Computed values

1. KMnCl$_4$ (C2/c): r²SCAN+U+rVV10 shifted to the HSE06 gap theoretical onset energy in excess of the band gap E$_g$ 0.04 eV, direct-transition absorption onset at α = 10 × 10⁴ cm⁻¹ 3.03 eV, direct optical absorption coefficient α at λ = 589 nm 0.00 per μm, theoretical maximum power conversion efficiency of a 0.5 μm thick solar cell from direct absorption 12.5 %
2. La$_2$CuSb$_4$ (P-4m2): PBEsol + SOC ρ(300 K) 25 μΩ-cm
3. Zn0.625Ni0.375O (P63mc), random alloy: r²SCAN mixing enthalpy ΔH$_{mix}$ 104.7 meV atom⁻¹, solid-solution interaction parameter W 0.894 eV per shared site, volumetric mass density 5.67 g/cm3, relative excess volume V^E/V$_{Vegard}$ 7.3 %
4. Ni2TaAl (P63/mmc): r²SCAN C$_{11}$ 355 GPa, C$_{12}$ 134 GPa, C$_{13}$ 123 GPa, C$_{33}$ 405 GPa, C$_{44}$ 89.4 GPa
5. CaLaAuGe (F-43m): r²SCAN per-atom electron population of the occupied Ge(4s) states 1.5, centre of gravity of the occupied Ge 4s states with respect to the Fermi energy -8.13 eV, per-atom electron population of the occupied Ge(4p) states 3.4, centre of gravity of the occupied Ge 4p states with respect to the Fermi energy -1.69 eV
6. Nb$_3$VMn$_8$ (P1): r²SCAN EFG V$_{zz}$ (V) -1.89 ×10²¹ V/m², electric field gradient asymmetry η at the vanadium nucleus 0.23, magnitude of e²qQ/h at the V site 2.37 MHz, frequency of the uppermost V NQR line 0.505 MHz
7. MgGeO$_3$ ilmenite, Mn$_{Mg}$ center, 1 in 8: r²SCAN0 theoretical width of the largest electronic gap close to E$_F$ 5.186 eV, theoretical energy of the lowest unoccupied state relative to the highest occupied state 5.186 eV, total spin moment per cell 5 μB, maximum local spin moment 4.591 μB [observed: undoped MgGeO3 (Pbca): optical gap = 5.68 eV (polycrystal, 295 K, diffuse reflectance)]
8. Sc$_2$TiRu$_3$ (P4/mmm): r²SCAN E$_f$ -0.7 eV atom⁻¹
9. C$_{13}$H$_{11}$Br$_2$NO (P-1): r²SCAN+rVV10 magnitude of e²qQ/h at the N site 1.06 MHz, frequency of the uppermost N NQR line 0.883 MHz
10. Cs$_2$K$_2$ZnSb$_2$ (R-3m): HSE06 theoretical E$_{gap}$ 1.4 eV
11. MgVF$_6$ (P4/mmm), P4/mmm order with 33% unlike pairs: PBEsol net magnetization 0.1 Bohr magnetons per atom
12. As$_3$P (Pmm2): r²SCAN E$_f$ 0.1 eV atom⁻¹